r2SCAN+rVV10 predicts that La6GeAs2Se3 (C2/m) has a shear modulus μ of 41.0 GPa, a Young's modulus E of 103 GPa, a Poisson's ratio (μ) of 0.26, a density of 6.15 g/cm^3, a bulk modulus of 70.8 GPa and a universal anisotropy index A^U of 1.3.

r2SCAN gives L12 Pt3Ga (Pm-3m) a shear modulus μ of 87 GPa and a Young's modulus E of 234 GPa.

r2SCAN+rVV10 gives C8H10CuNS (R3) a shear modulus μ of 5.6 GPa, a Young's modulus E of 14.5 GPa, a Poisson's ratio (μ) of 0.30, a density of 1.75 g/cm^3, a bulk modulus of 12.0 GPa and a universal anisotropy index A^U of 1.1.

r2SCAN gives Mn2ZnC (R-3m) a shear modulus μ of 83 GPa.

r2SCAN gives ZrPd6Pt (P4/mmm) a shear modulus μ of 64.0 GPa, a Young's modulus E of 173 GPa, a Poisson's ratio (μ) of 0.35, a density of 12.4 g/cm^3, a bulk modulus of 193 GPa and a universal anisotropy index A^U of 1.1.

r2SCAN+rVV10 gives As2TeSe2 (R-3m) a shear modulus μ of 25.0 GPa, a Young's modulus E of 62.0 GPa, a Poisson's ratio (μ) of 0.24, a density of 5.87 g/cm^3, a bulk modulus of 34.4 GPa and a universal anisotropy index A^U of 1.6.

r2SCAN+U gives Ni2FeAsO6 (R3) a shear modulus μ of 98.6 GPa, a Young's modulus E of 255 GPa, a Poisson's ratio (μ) of 0.29, a density of 5.88 g/cm^3, a bulk modulus of 206 GPa and a universal anisotropy index A^U of 0.07.

r2SCAN gives NdFeSi (P4/nmm) a shear modulus μ of 39.0 GPa, a Young's modulus E of 100 GPa, a Poisson's ratio (μ) of 0.29, a density of 6.42 g/cm^3, a bulk modulus of 78.1 GPa and a universal anisotropy index A^U of 0.77.

r2SCAN gives CaVO2(PO4) (P21/c) a shear modulus μ of 39.8 GPa, a Young's modulus E of 104 GPa, a Poisson's ratio (μ) of 0.31, a density of 3.41 g/cm^3, a bulk modulus of 88.1 GPa and a universal anisotropy index A^U of 1.2.

r2SCAN predicts that CrNi9In2 (P4/mmm) has a shear modulus μ of 81.2 GPa, a Young's modulus E of 212 GPa, a Poisson's ratio (μ) of 0.30, a density of 9.31 g/cm^3, a bulk modulus of 180 GPa and a universal anisotropy index A^U of 0.83.

r2SCAN predicts that Pt2Te (P63/mmc) has a shear modulus μ of 48 GPa and a Young's modulus E of 132 GPa.

r2SCAN+rVV10 predicts that KSbO3 (R-3) has a shear modulus μ of 38 GPa and a Young's modulus E of 99 GPa.

r2SCAN+rVV10 gives Zn4MnSe5 (I-4) a shear modulus μ of 25.4 GPa, a Young's modulus E of 67.4 GPa, a Poisson's ratio (μ) of 0.33, a density of 5.15 g/cm^3, a bulk modulus of 65.1 GPa and a universal anisotropy index A^U of 0.85. In the lab, Zn0.8Mn0.2Se (alloy, wurtzite, P63mc) shows a density of 5.0685 g/cm³ (X-ray density, X-ray diffraction).

r2SCAN gives BaPb2BrF5 (P4/nmm) a shear modulus μ of 16.2 GPa, a Young's modulus E of 43.0 GPa, a Poisson's ratio (μ) of 0.33, a density of 6.99 g/cm^3, a bulk modulus of 41.1 GPa and a universal anisotropy index A^U of 0.99.

r2SCAN predicts that LaNi3PdGa (P2/m) has a shear modulus μ of 55.5 GPa, a Young's modulus E of 147 GPa, a Poisson's ratio (μ) of 0.32, a density of 8.78 g/cm^3, a bulk modulus of 135 GPa and a universal anisotropy index A^U of 0.32.

r2SCAN predicts that Ti2MnNiPd2Al2 (P-4m2) has a shear modulus μ of 78.8 GPa, a Young's modulus E of 206 GPa, a Poisson's ratio (μ) of 0.31, a density of 7.22 g/cm^3, a bulk modulus of 181 GPa and a universal anisotropy index A^U of 0.50.

r2SCAN gives Sr3Ta4O12F2 (R-3m) a shear modulus μ of 97.8 GPa, a Young's modulus E of 240 GPa, a Poisson's ratio (μ) of 0.22, a density of 6.86 g/cm^3, a bulk modulus of 145 GPa and a universal anisotropy index A^U of 0.14.

r2SCAN gives MgHfNiZn (F-43m) a shear modulus μ of 54.4 GPa, a Young's modulus E of 141 GPa, a Poisson's ratio (μ) of 0.30, a density of 8.64 g/cm^3, a bulk modulus of 116 GPa and a universal anisotropy index A^U of 0.78.

r2SCAN predicts that B2 YZn has a shear modulus μ of 37.6 GPa, a Young's modulus E of 94.8 GPa, a Poisson's ratio (μ) of 0.26, a density of 5.65 g/cm^3, a bulk modulus of 65.6 GPa and a universal anisotropy index A^U of 0.53. Experiment gives YZn (Pm-3m) a bulk modulus of 64.2 GPa (single crystal, from single-crystal elastic constants).

r2SCAN predicts that BaBe2(BO3)F3 (P63) has a shear modulus μ of 45.3 GPa, a Young's modulus E of 112 GPa, a Poisson's ratio (μ) of 0.23, a density of 3.83 g/cm^3, a bulk modulus of 55.0 GPa and a universal anisotropy index A^U of 2.5.

r2SCAN+rVV10 gives EuCl3 (P21/m) a shear modulus μ of 19.4 GPa, a Young's modulus E of 49.7 GPa, a Poisson's ratio (μ) of 0.28, a density of 4.37 g/cm^3, a bulk modulus of 37.1 GPa and a universal anisotropy index A^U of 0.61. Measurements on EuCl3 (hexagonal, P63/m) find a density of 4.41 g/cm³ (298 K, X-ray density).

r2SCAN predicts that La2NiZnGe4 (Amm2) has a shear modulus μ of 49.0 GPa, a Young's modulus E of 124 GPa, a Poisson's ratio (μ) of 0.27, a density of 7.09 g/cm^3, a bulk modulus of 87.7 GPa and a universal anisotropy index A^U of 0.20.

r2SCAN gives Fe4InSb12 (Im-3) a shear modulus μ of 52.1 GPa, a Young's modulus E of 126 GPa, a Poisson's ratio (μ) of 0.21, a density of 7.56 g/cm^3, a bulk modulus of 72.7 GPa and a universal anisotropy index A^U of 0.31.

r2SCAN predicts that Zr3IrPdAuZn3 (P-6) has a shear modulus μ of 52.1 GPa, a Young's modulus E of 140 GPa, a Poisson's ratio (μ) of 0.34, a density of 10.2 g/cm^3, a bulk modulus of 142 GPa and a universal anisotropy index A^U of 0.38.

r2SCAN predicts that Sc6Zn2ON (Fm-3m) has a shear modulus μ of 88.4 GPa, a Young's modulus E of 209 GPa, a Poisson's ratio (μ) of 0.18, a density of 4.29 g/cm^3, a bulk modulus of 111 GPa and a universal anisotropy index A^U of 0.00.

r2SCAN predicts that La2Rh3Al (R-3m) has a shear modulus μ of 41.7 GPa, a Young's modulus E of 112 GPa, a Poisson's ratio (μ) of 0.34, a density of 8.86 g/cm^3, a bulk modulus of 115 GPa and a universal anisotropy index A^U of 1.5.

r2SCAN gives IrPtZnGa (Pmmm) a shear modulus μ of 74.7 GPa, a Young's modulus E of 201 GPa, a Poisson's ratio (μ) of 0.35, a density of 15.5 g/cm^3, a bulk modulus of 219 GPa and a universal anisotropy index A^U of 1.4.

r2SCAN predicts that ZrGeSb (P4/nmm) has a shear modulus μ of 79 GPa and a Young's modulus E of 190 GPa.

r2SCAN predicts that Pd6GaAs (P4/mmm) has a shear modulus μ of 46.5 GPa, a Young's modulus E of 128 GPa, a Poisson's ratio (μ) of 0.38, a density of 10.9 g/cm^3, a bulk modulus of 174 GPa and a universal anisotropy index A^U of 0.82.

r2SCAN gives Sc2Co2Al (Immm) a shear modulus μ of 47 GPa and a Young's modulus E of 124 GPa.

r2SCAN+U predicts that Cs2Mn(SeO4)2·6H2O Tutton's salt has a shear modulus μ of 8.0 GPa, a Young's modulus E of 21.5 GPa, a Poisson's ratio (μ) of 0.35, a density of 3.03 g/cm^3, a bulk modulus of 22.9 GPa and a universal anisotropy index A^U of 0.87. Experimentally, it has a density of 3.008 g/cm³ (single crystal, 293 K).

r2SCAN gives Ir2ZrAl (I4/mmm) a shear modulus μ of 103 GPa, a Young's modulus E of 268 GPa, a Poisson's ratio (μ) of 0.30, a density of 13.2 g/cm^3, a bulk modulus of 227 GPa and a universal anisotropy index A^U of 0.51.